Simulation summary

LaCo₁₂B₆ [R3̄m, no. 166] was studied in r²SCAN, where its lanthanum electric field gradient (Vzz) equals 3.16 ×10²¹ V/m², its asymmetry parameter η of the La EFG tensor equals 0.00, its size of the La NMR quadrupolar coupling CQ equals 15.8 MHz, its highest pure quadrupole resonance frequency of lanthanum equals 3.38 MHz, its boron electric field gradient (Vzz) equals 0.66 ×10²¹ V/m² and its asymmetry parameter η of the B EFG tensor equals 0.61.

Within r2SCAN+rVV10, indium antimonide (110) on gadolinium vanadate (100) is found to have a W_sep of 0.57 J/m², a minimum interfacial distance of 2.34 angstrom and an interface dipole barrier of 0.07 eV.

Positive charge carriers (holes) in trigonal Te was studied in r2SCAN + SOC (remark: The undoped crystal's own electrons and holes change the coefficient by 10 μV/K or more up to 10¹⁸ per cm³ at 300 K, up to 10¹⁹ at 600 K and up to 10²⁰ at 900 K, and the second set's often at heavier doping and lower temperature too. Those values hang on the gap, and on giving electrons and holes the same relaxation time. r2SCAN usually makes a gap too narrow. HSE06 gives these bands a gap of 0.37 eV), where its peak τ-scaled power factor σS²/τ at 300 K equals 37 ×10¹⁰ W/(m K² s), its peak τ-scaled power factor σS²/τ at 600 K equals 95 ×10¹⁰ W/(m K² s) and its peak τ-scaled power factor σS²/τ at 900 K equals 150 ×10¹⁰ W/(m K² s).

CuInAl₃GaO₈ [R3m, no. 160] was studied in GGA-PBEsol, where its softest optical mode frequency at q = 0 (negative if unstable) equals 81.37 cm^-1.

AgMnO2 [C2/m] (+1% biaxial strain in the (100) plane) was studied in LDA (remark: not the ground state), where its computed bandgap equals 0.00 eV. As measured, unstrained AgMnO2 (C2/m) has a band gap of 1.43 eV (powder, indirect optical transition).

Within r²SCAN, NaCa₂ScO₄ [Cmmm, no. 65] is found to have a ρ of 3.45 g cm⁻³, an energy above the convex hull of competing phases of 9 meV per atom and a crystal binding energy relative to isolated atoms of 5.74 eV per atom.

Within PBEsol + SOC, antiperovskite SrPt₃P is found to have an Eliashberg coupling constant λ of 1.25, a proportion of the total e-ph coupling strength λ carried by the three lowest-lying branches of 61 %, a superconducting transition temperature of 7.0 K, a superconducting critical temperature Tc (anisotropic calculation) of 7.8 K, a McMillan Tc of 7.0 K and an Allen-Dynes superconducting critical temperature of 7.7 K. As measured, it has a superconducting temperature of 8.4 K (antiperovskite-based tetragonal).

Ba2NiZrS5 [Cmc21] (at 600 K) was studied in r2SCAN+rVV10, where its median group velocity vg of the heat carriers in the most thermally resistive direction equals 1.6 km/s and its κ-weighted median phonon lifetime for transport along the least conductive direction equals 8.2 ps.

β-Bi₂Mo₂O₉ was studied in PBE+D3 (remark: D3 may have made this false), where its static dielectric constant κ equals 31.7. Measurements on it find a static permittivity of 38 (ceramic, at microwave frequency).

ScV₂O₄ [I4₁/amd, no. 141] was studied in r²SCAN, where its magnetic moment per atom equals 0.00 Bohr magnetons per atom.

Within r²SCAN, LiLaPdSn [F-43m] is found to have an E_f of -0.80 eV per atom.

Within r²SCAN, Ti4CoAu [P4/mmm] is found to have an atomic volume of 15.7 Å³/atom.

Within r²SCAN, rock-salt LaP [Fm3̄m, no. 225] (temperature: 300) is found to have a r2SCAN-BTE phonon thermal conductivity at 300 K, maximised over all directions of 13.27 W/m·K, a κL (avg., isotopically pure, 300 K, r2SCAN-BTE) of 13.27 W/m·K, a relative weight of four-phonon processes in the scattering of heat-conducting phonons at 300 K (r2SCAN Boltzmann transport) of 8.0 %, a phonon mean free path at 50% cumulative lattice thermal conductivity at 300 K (BTE, r2SCAN) of 75.4 nm, a phononic thermal conductivity κph parallel to the crystallographic a axis at 300 K from the BTE at the r2SCAN level of 13.27 W/m·K and a b-axis κl at T = 300 K obtained by solving the BTE with the r²SCAN functional of 13.27 W/m·K.

Within r2SCAN+rVV10, WMoTeSeS2 [P3m1] (at 600 K) is found to have a 100 × F_cubic/F_harmonic at classical thermal displacements of 17, a four-phonon percentage of the total scattering rate of heat-carrying phonons of 6 and a percentage contribution of tunneling to thermal conductivity of 0.00.

ZnAl₂S₄ [P3̄m1, no. 164] was studied in G0W0 with spin-orbit coupling, where its computed bandgap equals 3.24 eV. Measurements on ZnAl2S4 (spinel, Fd-3m) find a band gap of 3.42 eV.

Within PBEsol + SOC, CaBi [P6₃/mmc, no. 194] is found to have a superconducting Tc for a Coulomb pseudopotential of 0.10 of 0.00 K and a superconducting Tc for a Coulomb pseudopotential of 0.16 of 0.00 K.